[r²SCAN] rhombohedral Ba1 F1 (R3̄m, #166): unscreened plasma energy of the conduction electrons = 1.73 eV, smallest principal value of unscreened ħω_p = 1.65 eV, lowest volume plasmon energy E_p = 3.06 eV, width of the transparency window above the plasmon = 0.00 eV, quasi-static Q_LSPR (−ε_1/ε_2) at 633 nm = 0.62, absorptance averaged over the solar spectrum in the opaque limit = 52 %
[r²SCAN] orthorhombic Ca1 Cu1 Ge2 Si1 Sr1 (Fmmm, #69): V/N = 22 Å3/atom
[r²SCAN+U] monoclinic O12 P4 V1 (C2/c, #15): valence-band separation E_v1 − E_v2 within the VBM spin channel = 0.00 eV
[r²SCAN] KPrTe4 (P4/nbm): largest principal value of the r2SCAN BTE lattice thermal conductivity tensor at 300 K = 1.51 W/m-K
[r²SCAN] tetragonal In1 Ru2 Si1 (P4/mmm, #123): K_0 = 214 GPa
[r²SCAN] La4MnOS6 (P63mc), at 300 K: κ_L along a in a single 100 nm grain = 0.50 W/m-K, intragrain lattice thermal conductivity along b for a grain size of 100 nm = 0.50 W/m-K, lattice contribution to the thermal conductivity along c within one grain of size 100 nm = 0.69 W/m-K
[r²SCAN+D3(BJ)-ATM+SOC] monoclinic Ge1 O4 Ti1 (Cc, #9), biaxial ε_∥ = +1%, (100) plane: total energy per atom referenced to zero strain = 0.153 meV per atom, half-trace of the in-plane stress tensor (compression negative) = 0.114 GPa
[r²SCAN] MgWO4 (P2/c): V/N = 12 Å3/atom; vs measured: volume = 11.00 Å³/atom (diffraction)
[PBEsol] L12 Fe₃Ga (Pm3̄m, #221), biaxial ε_∥ = -1%, (001) plane: minimum optical phonon frequency ω_min at the Γ point (imaginary modes negative) = 189.8 cm-1
[r²SCAN with spin–orbit coupling] tetragonal Bi1 F5 (I4/m, #87), p-type carriers (remark: The holes are so heavy that they may hop rather than move in bands, which the calculation assumes): thermoelectric power at 600 K and a carrier density of 1e+18 cm⁻³ = 900 μV/K, thermoelectric power at 600 K and a carrier density of 1e+19 cm⁻³ = 702 μV/K, thermoelectric power at 600 K and a carrier density of 1e+20 cm⁻³ = 504 μV/K, thermoelectric power at 600 K and a carrier density of 1e+21 cm⁻³ = 306 μV/K
[PBEsol+DMFT] TiW2NiSi4 (Pm): largest screened d-shell local moment in the paramagnetic phase = 0.130 Bohr magnetons, highest instantaneous on-site magnetic moment of the d electrons = 1.624 Bohr magnetons, quasi-particle mass in units of the bare band mass = 1.057
[r²SCAN+rVV10] body-centered cubic Ta (110) on an orthorhombic FeP₂ (010) substrate: shortest distance across the interface = 2.47 Å, interface dipole = -0.37 eV